Simulation summary

r2SCAN predicts that beryllium nitride (space group P6₃/mmc) has a density of 2.70 g/cm³, an energy above competing phases of 31 meV/atom and a cohesive energy of 5.38 eV/atom. Measurements on it find a density of 2.71 g/cm³ (β, hexagonal, theoretical (X-ray) density).
vdW-DF-cx gives ZrIr₂Si (space group Cmcm) (remark: doubtful: it includes the strain energy of another functional's geometry) a formation energy of -0.96 eV per atom.
optB88-vdW gives In₄N₂PAs (space group I4̄) (+3% (001) biaxial strain) a volume of 21.5 Å³ per atom.
BEEF-vdW gives CsMgSbBr₆ (space group P312) a volume of 41.1 Å³ per atom.
r2SCAN+rVV10 with HSE06 band edges predicts that cubic SrF₂(110) grown on cubic ZnGa₂O₄(110) has a valence offset (film less substrate) of -1.64 eV and a conduction offset (film less substrate) of 3.01 eV.
r2SCAN+rVV10 gives C12H20CoN2O12 (space group C2/m) (at 2 GPa) a theoretical band gap of 0.82 eV.
r2SCAN+rVV10 predicts that a cubic ScNi₂(111)/rhombohedral PtCoO₂(0001) junction has a work of separation of 6.80 J/m², a shortest distance across of 2.56 Å and a contact potential of -1.46 eV.
r2SCAN with HSE06 band edges gives the La_Na defect in NaLaGa₄S₈ (space group Fddd) (defect formation energy minimized over growth conditions) (remark: further charges may be stable) a formation energy with Fermi level at valence band top (charge +2) of -3.53 eV.
HSE06 with spin–orbit coupling predicts that holes in quartz-type germania (remark: The holes are so heavy that they may hop rather than move in bands, which the calculation assumes) has a Seebeck coefficient at 300 K (doping 1e+18 per cm³) of 838 μV/K, a Seebeck coefficient at 300 K (doping 1e+19 per cm³) of 639 μV/K, a Seebeck coefficient at 300 K (doping 1e+20 per cm³) of 441 μV/K and a Seebeck coefficient at 300 K (doping 1e+21 per cm³) of 241 μV/K.
r2SCAN gives Pd₇Ag₃ (space group C2/m) a mean Bader basin volume (Pd) of 15.8 Å³ and a mean Bader basin volume (Ag) of 15.0 Å³.
r2SCAN gives Mo₂AlC (space group R3m) an electron phonon coupling lambda of 0.38, a three lowest branches share of lambda of 47 %, a superconducting temperature of 0.32 K, a superconducting temperature anisotropic of 0.36 K, a superconducting temperature by McMillan's formula of 0.36 K and a superconducting temperature by Allen and Dynes formula of 0.37 K.
r2SCAN gives half-Heusler ScNiSb a mean Bader basin volume (Sc) of 11.2 Å³, a mean Bader basin volume (Ni) of 16.6 Å³ and a mean Bader basin volume (Sb) of 28.3 Å³.
r2SCAN predicts that Zn₂InO₂(BO₃) (space group Pbam) has a density of 5.88 g/cm³, an energy above competing phases of 43 meV/atom and a cohesive energy of 4.82 eV/atom.
HSE06 predicts that Ba₂AlAsO₆ (space group Fm3̄m) has a formation energy of -2.36 eV per atom.
r2SCAN+U gives K₂TlUBr₈ (space group P2/m) an electron mass (along b) of 1.5 m_e and an electron mass (at 4° from [101]) of 4.4 m_e.
r2SCAN+rVV10 gives TlCdCl3 (space group Pnma) an electron mass (along b) of 0.37 m_e, an electron mass (along a) of 0.65 m_e and an electron mass (along c) of 10 m_e.
r2SCAN predicts that LiTl₂GaF₆ (space group Fm3̄m) has an electrons per atom (filled shells, Tl 6s) of 1.8, a band centre from the valence band top (filled shells, Tl 6s) of -1.67 eV, an electrons per atom (filled shells, Tl 6p) of 0.4, a band centre from the valence band top (filled shells, Tl 6p) of -3.50 eV, an electrons per atom (filled shells, Ga 4s) of 0.4 and a band centre from the valence band top (filled shells, Ga 4s) of -6.46 eV.
DD-RSH-CAM with spin-orbit coupling gives Sr4V2O4(Se2O5)(SeO3)4 (space group Fdd2) (on the r2SCAN structure) a theoretical band gap of 5.95 eV. Experiment gives it a band gap of 2.66 eV (powder, UV-vis diffuse reflectance).
evGW0@r2SCAN gives GeSi₅ (space group C222) (-1.5% (001) biaxial strain) a theoretical smallest direct gap of 1.058 eV.
a photodiode's simulation (drift-diffusion from r2SCAN and HSE06, with an input set by hand) predicts that Bi₂GeO₅ (space group Cmc2₁) (wavelength: 193, thickness: 2000, diameter: 50, bias: 3, gap: HSE06, bands: semilocal, hole mobility: 15) (remark: with an input set by hand) has a photodiode bandwidth of 1.20 GHz, a quantum efficiency at 193 nm of 100 %, a bandwidth-efficiency product of 1.20 GHz and a saturation current density of 211.9 A/cm².
HSE06 gives barium manganese fluoride (space group I4/mcm) a theoretical least direct gap of 4.77 eV.
r2SCAN gives CsLiCu₂Br₄ (space group I222) ([100] axis strained uniaxially by -1%) a lowest optical phonon at the zone centre (negative if imaginary) of 12.67 cm⁻¹, a mean electronic relative permittivity of 3.019 and a long-wavelength refractive index (mean over directions) of 1.738.
PBEsol predicts that Zn₂HfSnO₆ (space group R3) has a mean electronic relative permittivity of 4.823, a long-wavelength refractive index (mean over directions) of 2.196 and a birefringence (extraordinary less ordinary index) of -0.121.
PBEsol gives carbon diselenide (space group P4₂/mnm) (remark: doubtful: it includes the strain energy of another functional's geometry) a formation energy of 0.85 eV per atom.
r2SCAN gives BaPt₂In₂ (space group I4/mmm) an electrons per atom (filled shells, Ba 5p) of 6.0, a band centre from the Fermi level (filled shells, Ba 5p) of -13.75 eV, an electrons per atom (filled shells, Pt 5d) of 9.2, a band centre from the Fermi level (filled shells, Pt 5d) of -2.87 eV, an electrons per atom (filled shells, In 5s) of 1.3 and a band centre from the Fermi level (filled shells, In 5s) of -5.94 eV.
HISS predicts that the (101̄0) surface plane of MgSc₃In₂ (space group P3̄m1) (8.6 Å thick film) has a density of states within about 0.2 eV of the Fermi level of 0.658 states/eV per atom.
r2SCAN gives MgIn₂SnO₆ (space group R3) ([11̄00] axis strained uniaxially by -0.5%) a lowest optical phonon at the zone centre (negative if imaginary) of 139.3 cm⁻¹, a mean electronic relative permittivity of 4.009 and a long-wavelength refractive index (mean over directions) of 2.002.
the study of a defect (r2SCAN+rVV10, against HSE06's band edges) predicts that the Pd_In defect in wurtzite indium(III) antimonide (space group P6₃mc) has a defect's formation energy in mid-gap, under the growth that favours it of 2.00 eV.
r2SCAN+U predicts that BiCr₂TiO₈ (space group Cmmm) has a sunlight absorbed by an opaque piece of 79 %, a daylight through a 10 nm film of 70 %, a width of hyperbolic range of 0.06 eV and a mean interband ε2 from 800 to 2500 nm of 3.1.
PET-OMAD-S (machine-learned potential) predicts that A15 Nb₃Ir ([111] axis strained uniaxially by -1%) has a volume of 16.7 Å³ per atom. Measurements on unstrained Nb3Ir (Pm-3n) find a volume of 16.92 Å³/atom (diffraction).
WC gives HfRuIrAl (space group F-43m) (on the lattice of TiRuIrAl) a theoretical band gap of 0.15 eV.
LDA predicts that rock-salt quicklime (space group Fm3̄m) ([110] axis strained uniaxially by +0.8%) has a lowest optical phonon at the zone centre (negative if imaginary) of 282.6 cm⁻¹, a mean electronic relative permittivity of 3.877 and a long-wavelength refractive index (mean over directions) of 1.969. Experimentally, unstrained CaO (Fm-3m) has a refractive index of 1.83 (at 589.3 nm, 293 K). Experimentally, unstrained CaO (NaCl type, Fm-3m) has an electronic permittivity of 3.28.